With HSE06, we obtain for SiN₂ (space group Pa3̄) (ε_biax = +2.4% in the (001) plane) a calculated electronic band gap of 6.5 eV.
With r2SCAN, we obtain for the (001) surface of Tm3Mg11 (space group Immm) a γ_surf of 1.0 J/m².
With r2SCAN with HSE06 band edges, we obtain for V(H) in CsH₅P₂O₆ (space group C2/c) (8f (0.19, 0.43, 0.4), at equilibrium with the competing phases the host would decompose into) (remark: By its imaginary polar vibration the perfect crystal would distort at 0 K, and these numbers are for the undistorted form) a charge-state +1 formation energy (EF at the VB maximum) of 0.97 eV, a charge-state 0 formation energy (EF at the VB maximum) of 2.98 eV and a charge-state -1 formation energy (EF at the VB maximum) of 4.78 eV.
Calculations on the lanthanum nickel germanide La₂NiGe₃ (space group Pmm2) with r2SCAN yield an a of 4.251 Å, a b of 4.359 Å, a cell length c of 7.216 Å, a density ρ of 6.885 g cm⁻³ and an average nearest-neighbor distance of 2.636 Å.
Calculations on a neutral Ar interstitial in ZrRh5Si (space group P4/mmm) (28-atom cell) with HSE12 yield a density of states within about 0.4 eV of the Fermi energy of 0.478 states/eV per atom.
With r2SCAN, we obtain for the iron gallium germanide FeGaGe (space group Fddd) a nearest-neighbour Fe–Ge distance of 2.45 Å and a nearest-neighbour Fe–Ga distance of 2.56 Å.
With r2SCAN, we obtain for SrScIn4O8 (space group R3m) an optical dielectric constant (real part, 633 nm) of 1.8 and an imaginary part of the dielectric function at 633 nm of 0.69.
Calculations on the rubidium neptunium iodide Rb₂NpI₆ (space group R3̄) with r2SCAN+rVV10 yield an average Bader charge of Rb of 0.86 e, an average Bader charge of Np of 1.90 e and an average Bader charge of I of -0.60 e.
Calculations on the gallium tin telluride Ga₂SnTe (space group I4̄2d) with r2SCAN+rVV10 and r2SCAN yield a ν of the strongest IR band of 160 cm^-1, an IIR of the strongest band of 118 km/mol, a ΣI_IR of 448 km/mol and a largest ωLO among the polar modes of 247 cm^-1.
With LDA, we obtain for the yttrium gallium nitride YGaN₂ (space group P4̄m2) a softest optical mode frequency at q = 0 (negative if unstable) of 164.8 cm^-1.
With HSE06 with spin–orbit coupling, we obtain for scheelite-type silver periodate a 900 K thermoelectric power (TEP) without doping of -827 μV/K.
Calculations on intermetallic CrZn₂Ga (space group P4/mmm) with r2SCAN yield an absorption cross section per particle volume (C_abs/V) for a small sphere immersed in water, 400 to 700 nm of 9.7 μm²/μm³ and an absorption cross section per particle volume (C_abs/V) for a small sphere immersed in water, 700 to 1350 nm of 4.4 μm²/μm³.
Calculations on the yttrium ruthenium germanide YRuGe₂ (space group P2₁/m) with r2SCAN yield an absorption cross section per particle volume (C_abs/V) for a small sphere immersed in water, 400 to 700 nm of 15 μm²/μm³ and an absorption cross section per particle volume (C_abs/V) for a small sphere immersed in water, 700 to 1350 nm of 5.8 μm²/μm³.
With r2SCAN, we obtain for Y8As4PS3 (space group R-3m) (remark: metallic, and in good metals electrons carry most of the heat) a bulk-to-shear modulus ratio of 1.46, a longitudinal sound velocity of 5.74 km/s, a sound velocity vT (shear mode) of 3.44 km/s, a mean sound speed of 3.80 km/s, a TD of 397 K and a theoretical minimum κL of 0.86 W/(m K).
With r2SCAN, we obtain for intermetallic NbRhPtCu (space group I4̄m2) an average imaginary part of the interband relative permittivity (800–2500 nm) of 20.
With r2SCAN+U, we obtain for the yttrium manganese iron oxide Y₂MnFeO₆ (space group P2₁/c) a density ρ of 5.65 g cm⁻³ and a signed distance to the hull of all other phases (positive above) of 20 meV per atom.
Calculations on perovskite KTaO₃(110) on rhombohedral Bi₂Te₃(0001) with r2SCAN+rVV10 yield a shortest interatomic distance across the interface of 3.54 Å.
With r2SCAN with HSE06 band edges, we obtain for Hᵢ in edgarbaileyite (Hg₆Si₂O₇) (equilibrated with the crystal's decomposition phases) (remark: further charges may be stable) an energy of defect formation with the Fermi level at the gap centre of 0.69 eV.
With HSE06, we obtain for MnCo2Ge (space group Fm-3m) (+1.6% uniaxial strain along [111], other dimensions held) a density of states within about 0.2 eV of the Fermi energy of 0.522 states/eV per atom, an electron spin polarization in an energy window around EF of -38.39 %, a highest spin moment of any atom of 3.697 μ_B, an energy difference ΔE with respect to the unstrained lattice of 2.005 meV per atom and a longitudinal stress in uniaxial tension (+) or compression (−) of 2.984 GPa. Experiment gives unstrained MnCo2Ge (L21, Fm-3m) an ordered moment of 3.6 μB (for Mn).
With r2SCAN, we obtain for Ni₃GeS (space group Pmc2₁) a ħω_p (intraband, unscreened) of 2.89 eV, a lowest bare plasma energy over all polarisations of 2.07 eV, a lowest bulk plasmon energy of 19.95 eV, a plasmonic quality factor −ε1/ε2 at 633 nm of 0.04, a fraction of incident sunlight absorbed by an opaque specimen of 43 % and a light transmittance τv of a 10 nm layer of 24 %.
With r2SCAN+D3, we obtain for intermetallic HoIr (space group Pm3̄m) an a of 3.370 Å. Experiment gives HoIr (Pm-3m) a = 3.383 Å (diffraction).
With a dielectric-dependent hybrid with spin–orbit coupling, we obtain for a β-Ga₂O₃/β-Al₁.₅In₀.₅O₃ heterostructure on β-Ga₂O₃(001) a CBO (β-Al₁.₅In₀.₅O₃ − β-Ga₂O₃) of 0.813 eV, a calculated energy gap of β-Ga₂O₃ of 5.041 eV and a calculated energy gap of β-Al₁.₅In₀.₅O₃ of 6.107 eV.
Calculations on K₂U₃O₈(IO₃)₄ (space group P1̄) with r2SCAN shifted to the HSE06 gap with spin–orbit coupling yield a static index of refraction (electronic only) of 1.90, a high-frequency dielectric constant of 3.62, a refractive index at 589 nm of 1.95, a birefringence in the long-wavelength limit of 0.139, a birefringence value (Δn) at λ = 589 nm of 0.152 and a νd of 26.
Calculations on the zinc aluminum chromium oxide ZnAlCrO₄ (space group Imma) (at 600 kelvin) with r2SCAN+U yield a lattice thermal conductivity (kL) of 15 W/(m K), a lattice contribution to thermal conductivity in the isotopically pure limit of 15 W/(m K), a κL at 100 nm grain size of 9.0 W/(m K), a thermal diffusivity α (lattice only) of 3.8 mm²/s, an isochoric heat capacity per unit volume of 3.80 MJ/(m³ K) and a Cv-weighted anharmonic phonon linewidth as % of frequency of 1.7.
Calculations on the copper cadmium oxide Cu₂CdO₄ (space group I4₁/a) with HSE06 yield a calculated direct gap Eg^dir of 1.76 eV and a calculated band gap in the presence of spin-orbit coupling of 1.76 eV.
With r2SCAN+rVV10 with HSE06 band edges, we obtain for ferroelectric orthorhombic HfO₂(210) on top of trigonal AlPO₄(101̄0) a VBO (HfO₂ − AlPO₄) of 4.01 eV and a CBO (HfO₂ − AlPO₄) of 2.21 eV.
With PBEsol, we obtain for Ir5Pd (space group P4/mmm) (on the lattice of Pt5Pd) an elastic constant C33 of 400.3 GPa, an elastic constant C44 of 166.3 GPa, an isotropic Poisson ratio (VRH) of 0.247, a polycrystalline P-wave velocity of 4.815 km/s, a shear sound speed (polycrystalline) of 2.791 km/s and a Debye temperature from elastic constants of 374.5 K.
With r2SCAN, we obtain for LiEuPS₄ (space group I4₁/acd) a bandgap pressure coefficient αP of -57.2 meV/GPa, a calculated derivative of the band gap with respect to ln V of 1.64 eV, a calculated aV (lowest direct gap) of 1.64 eV, a logarithmic volume derivative of the magnetic moment of 0.02 and a bulk modulus under hydrostatic loading of 28.7 GPa.
Calculations on the yttrium indium selenide Y₆InSe₃ (space group P2₁/m) with r2SCAN+rVV10 yield a nearest-neighbour Y–Se distance of 2.78 Å and a nearest-neighbour Y–In distance of 3.14 Å.
Calculations on Sr2Rh4IrSn3 (space group P-4m2) with r2SCAN yield an elastic stiffness constant C11 of 154 GPa, an elastic stiffness constant C12 of 74.5 GPa, an elastic stiffness constant C13 of 93.6 GPa, an elastic stiffness constant C33 of 160 GPa, an elastic stiffness constant C44 of 36.9 GPa and an elastic stiffness constant C66 of 36.9 GPa.
With HISS, we obtain for the strontium silver lead germanide SrAg₂PbGe (space group Imm2) (fixed SrAg₂GaGe cell) a density of states within about 0.2 eV of the Fermi energy of 0.236 states/eV per atom.
With vdW-DF3-opt1, we obtain for Cs2NaSbSe4 (space group I-42m) a softest optical mode frequency at q = 0 (negative if unstable) of 37.18 cm^-1.